Crystal; Symmetry; System; Functional; Remark; Result; measured
Ca2TiO3; Immm; -; r2SCAN; -; ΔE_f -3.00 eV per atom; -
ScCu4Sn; F-43m; -; PBEsol; -; electronic density of states near the Fermi level (within about 0.4 eV) 0.593 states/eV per atom; -
Si0.83La0.17O0.82N0.73 glass; -; -; r2SCAN+rVV10; "a learned potential made the glass; this method failed its lab check; its conductivities tend to be low"; "Allen-Feldman thermal conductivity at 100 K 0.365 W m⁻¹ K⁻¹; Allen-Feldman thermal conductivity at 150 K 0.551 W m⁻¹ K⁻¹; Allen-Feldman thermal conductivity at 200 K 0.691 W m⁻¹ K⁻¹; Allen-Feldman thermal conductivity at 250 K 0.796 W m⁻¹ K⁻¹; Allen-Feldman thermal conductivity at 400 K 0.983 W m⁻¹ K⁻¹; Allen-Feldman thermal conductivity at 500 K 1.05 W m⁻¹ K⁻¹"; -
3R-TaS2; R3m; -; r2SCAN+rVV10; -; splitting between the top valence band and the next same-spin band 0.16 eV; -
BaYb2I6; P-31m; -; r2SCAN+rVV10; -; "average QTAIM charge of Ba 1.53 e; average QTAIM charge of Yb 1.49 e; average QTAIM charge of I -0.75 e"; -
SrNiSi; P2_13; -; r2SCAN; metallic, and in good metals electrons carry most of the heat; "Pugh's ductility index (B/G) 2.17; longitudinal speed of sound 5.11 km/s; speed of sound (transverse waves) 2.73 km/s; Debye sound velocity v_D 3.05 km/s; θ_D 330 K; minimum lattice thermal conductivity 0.78 W m⁻¹ K⁻¹"; -
orthorhombic SrHfO3(001) on orthorhombic Sr2Nb2O7(010); -; -; r2SCAN+rVV10; -; "work of separation W_sep 1.13 J m-2; shortest distance across the interface 2.42 Å; interface dipole Δ -0.0539 eV"; -
Rb2GeOSe2; C2/m; -; HSE06; -; "calculated minimum direct energy gap 3.43 eV; calculated E_gap with SO coupling 3.28 eV"; -
Ag4I3Br; I-42m; -; r2SCAN+rVV10; -; "Pugh's ductility index (B/G) 10.1; longitudinal speed of sound 2.59 km/s; speed of sound (transverse waves) 0.77 km/s; Debye sound velocity v_D 0.87 km/s; θ_D 81 K; minimum lattice thermal conductivity 0.22 W m⁻¹ K⁻¹"; -
La5BiS4; I4/mmm; -; r2SCAN+rVV10; -; "average QTAIM charge of La 1.57 e; average QTAIM charge of Bi -1.54 e; average QTAIM charge of S -1.57 e"; -
Ge (germanium); P4_32_12; biaxially strained by -0.5% in the (001) plane; GFN1-xTB (tight binding); -; electron band mass 0.10 m0; unstrained Ge (Fd-3m): electron mass = 0.081 mₑ (transverse)
CeRh; Cmcm; -; r2SCAN; -; N(E_F) 1.53 per eV per atom; -
CuInZrSe2S; Cmcm; -; r2SCAN; -; "average QTAIM charge of Cu 0.38 e; average QTAIM charge of In 0.75 e; average QTAIM charge of Zr 2.03 e; average QTAIM charge of Se -1.01 e; average QTAIM charge of S -1.13 e"; -
ordered Cd0.8Zn0.2Se0.2Te0.8; I-4m2; -; Stillinger-Weber (force field); -; lowest zone-centre optic mode frequency (negative when imaginary) 40.40 cm⁻¹; -
K2Zn(SeO4)2·6H2O; P2_1/c; -; r2SCAN; -; calculated minimum direct energy gap 4.66 eV; -
celestine (SrSO4); Pnma; Na on Sr's site, in the growth that favours it most; r2SCAN with HSE06 band edges; -; "defect formation energy ΔH_D,q (q = 0, E_F = E_V) 2.69 eV; defect formation energy ΔH_D,q (q = -1, E_F = E_V) 2.83 eV"; -